{"formula": "(VO)3(AsO4)2·2H2O", "sg": "P-1", "xc": "r2SCAN+U", "effective density of states for holes at T = 300 K [per cm³]": 2.7e+20, "separation of the two highest valence bands in the VBM spin channel [eV]": 0.01, "depth of the opposite-spin valence-band top below the VBM [eV]": 1.69}
{"formula": "C22F14", "sg": "C2/m", "observed": "C22F14 (P21/c): optical gap = 1.78 eV (film, spectroscopic ellipsometry)", "xc": "DD-r2SCANH", "computed VBM–CBM gap [eV]": 4.24}
{"formula": "AuBe5-type Ni5Zr (111) surface", "sg": "F-43m", "case": "terminated by half a plane of Ni over Ni and Zr and, on the other side, terminated by half a plane of Ni over 3 Ni", "xc": "DFT-r2SCAN", "mean specific surface energy [J m⁻²]": 2.40, "average of the principal surface stresses (mean of both faces, tension positive) [N/m]": 0.8}
{"formula": "OsKF6", "sg": "R-3", "xc": "DFT-PBEsol", "min. optical phonon freq. at Γ (imag. as negative) [cm-1]": 47.67}
{"formula": "Mn2Si4O11", "sg": "P-1", "xc": "r2SCAN+U", "effective density of states for holes at T = 300 K [per cm³]": 4.7e+20, "separation of the two highest valence bands in the VBM spin channel [eV]": 0.00, "depth of the opposite-spin valence-band top below the VBM [eV]": 0.15}
{"formula": "Ni7Zr4Ge6", "sg": "Im-3m", "xc": "DFT-r2SCAN", "plasma energy [eV]": 2.39, "rms Fermi velocity ⟨v_F²⟩^(1/2) [×10⁵ m/s]": 2.08, "product of electrical resistivity ρ and carrier mean free path λ [×10⁻¹⁶ Ω m²]": 20.2, "current spin polarization [%]": 33}
{"formula": "Cr2SrP2", "sg": "I4/mmm", "xc": "DFT-r2SCAN", "R at λ = 450 nm [%]": 29, "R at λ = 550 nm [%]": 35, "R at λ = 633 nm [%]": 33, "R at λ = 650 nm [%]": 33}
{"formula": "Bi2In4S9", "sg": "P21/m", "case": "electrons", "xc": "r2SCAN + spin-orbit coupling", "maximum power factor divided by relaxation time at 300 K [×10¹⁰ W/(m K² s)]": 7.6, "maximum power factor divided by relaxation time at 600 K [×10¹⁰ W/(m K² s)]": 12, "maximum power factor divided by relaxation time at 900 K [×10¹⁰ W/(m K² s)]": 14}
{"formula": "Al2Ir2Co2MnZr", "sg": "P-4m2", "xc": "DFT-r2SCAN", "zirconium electric field gradient (Vzz) [×10²¹ V/m²]": 0.76, "quadrupole asymmetry parameter for zirconium": 0.00, "Zr quadrupolar coupling magnitude [MHz]": 3.22, "maximum zirconium nuclear quadrupole resonance (NQR) frequency [MHz]": 0.966, "quadrupole asymmetry parameter for manganese": 0.00}
{"formula": "Sr(111)/wurtzite-type AlN(10−10) interface", "xc": "r2SCAN+rVV10", "remark": "this method failed its lab check", "ideal work of separation (W_sep) [J m⁻²]": 1.57, "interfacial work of adhesion (bounded above by 2γ of the metal) [J m⁻²]": 0.86, "angle of contact [deg]": 0}
{"formula": "Cu2CdGeS4", "sg": "I-42m", "xc": "DFT-r2SCAN", "unit-cell parameter a [Å]": 5.499, "unit cell dimension c [Å]": 10.47}
{"formula": "ordered Cd0.4Zn0.6S", "sg": "R3m", "xc": "DFT-PBEsol", "ΔHf [eV atom⁻¹]": -0.73}
{"formula": "TiLaAs", "sg": "P4/nmm", "xc": "DFT-PBEsol", "bulk resistivity at room temperature [uOhm cm]": 38.6}
{"formula": "GaMo6Si", "sg": "Pm-3", "xc": "DFT-r2SCAN", "bulk resistivity at room temperature [uOhm cm]": 18.1}
{"formula": "Ir2RuCo", "sg": "I4/mmm", "xc": "DFT-r2SCAN", "magnetic moment on the cobalt atom [Bohr magnetons]": 1.87, "magnetic moment on the ruthenium atom [Bohr magnetons]": 0.19, "magnetic moment on the iridium atom [Bohr magnetons]": 0.18}
{"formula": "Cs2SiH6", "sg": "Fm-3m", "xc": "DFT-r2SCAN", "net spin moment [μB per atom]": 0.00}
{"formula": "Cu2Pd8Si", "sg": "C2/m", "xc": "DFT-r2SCAN", "Re(ε) at 633 nm": -7.7, "Im(ε) at 633 nm": 22}
{"formula": "LiMoN2", "sg": "R3m", "xc": "DFT-r2SCAN", "compression modulus [GPa]": 166}
{"formula": "Bi6PdRh", "sg": "C2/m", "xc": "r2SCAN+rVV10", "volume [Å³ per atom]": 28.9}
{"formula": "tetragonal SnSrO3", "sg": "I4/mcm", "case": "antisite tin on the strontium sublattice", "xc": "r2SCAN with HSE06 band edges", "remark": "further charges may be stable", "zero-phonon line for hole capture in charge state 0 [eV]": 2.06, "dFC (hole capture, initial charge state 0) [eV]": 1.09, "average phonon energy ⟨ħω⟩ for hole trapping at a defect of charge 0 [meV]": 42, "lower bound on the Huang–Rhys factor S for hole capture in charge state 0": 26.2, "classical barrier for nonradiative hole capture in charge state 0 [eV]": 0.22, "photoluminescence peak energy for radiative recombination of a valence-band hole with the defect in charge state 0 [eV]": 0.98}
{"formula": "crystalline Zr3HfN4 on amorphous Al2O3 with 2 O/nm² between them", "xc": "DFT-r2SCAN", "remark": "a learned potential made the glass", "separated-electrode WF [eV]": 4.639, "unrelaxed interfacial separation energy per unit area [J m⁻²]": 3.608}
{"formula": "In3MoNb12", "sg": "Pmmm", "xc": "DFT-r2SCAN", "avg. Bader vol. (Nb) [Å3]": 17.6, "avg. Bader vol. (Mo) [Å3]": 20.4, "avg. Bader vol. (In) [Å3]": 21.0}
{"formula": "C16H12Cl4N2O2", "sg": "C2/c", "xc": "r2SCAN+rVV10 shifted to the HSE06 gap", "long-wavelength limit of the optical refractive index n∞": 1.92, "high-frequency relative permittivity": 3.70, "RI at 589 nm": 2.08, "Δn(λ → ∞)": 0.521, "birefringence (λ = 589 nm)": 0.744, "threshold energy for direct absorption of 1 per micrometer [eV]": 2.52}
{"formula": "La3NS3", "sg": "Pnma", "xc": "r2SCAN + spin-orbit coupling", "Seebeck coefficient Sa of the undoped material at 900 K [uV/K]": -718, "Sb (undoped, 900 K) [uV/K]": -702, "undoped c-axis Seebeck coefficient at 900 K [uV/K]": -878}
{"formula": "Mg3Cd5S7Te", "sg": "Cm", "xc": "SG4", "CBM effective mass [m_e]": 0.18}
{"formula": "Na3ClF2", "sg": "P-3m1", "xc": "PET-MAD-S 1.6 (machine-learned potential)", "compression modulus [GPa]": 41}
{"formula": "kesterite ZnAg2SiSe4", "case": "fluorine at the selenium position, growth conditions most conducive to defect formation", "xc": "r2SCAN with HSE06 band edges", "defect formation energy E^f for a mid-gap Fermi level [eV]": 1.30}
{"formula": "ScZn2Si2", "sg": "C2/m", "xc": "DFT-r2SCAN", "reflectance dip wavelength [nm]": 460, "dip reflectance [%]": 50}
{"formula": "substitutional B on the Ge/Si site at the NiSi0.5Ge0.5(10-1)/Si0.5Ge0.5(111) interface", "case": "1.88×10¹⁴ cm⁻²", "xc": "DFT-HSE06", "remark": "the Fermi level reaches a band edge; an idealized interface; the same calculation in r2SCAN failed its lab check", "Schottky barrier height for electrons, φBn [eV]": 0.96, "p-type Schottky barrier height [eV]": -0.04}
{"formula": "ordered BaGa0.5Al1.5", "sg": "Pmm2", "xc": "DFT-r2SCAN", "volume [Å³ per atom]": 30.6}
{"formula": "MnCsF4", "sg": "P4/n", "xc": "r2SCAN+U", "CBM effective mass [m_e]": 3.90}
{"formula": "MnTiTeO6", "sg": "P-31c", "xc": "r2SCAN+U", "band-gap shift per unit pressure [meV/GPa]": -49.1, "computed volume deformation potential of the band gap aV [eV]": 5.84, "computed rate of change of the minimum vertical gap with the natural logarithm of volume [eV]": 5.97, "logarithmic derivative of the magnetic moment with respect to volume": 0.07, "bulk modulus (K) [GPa]": 119}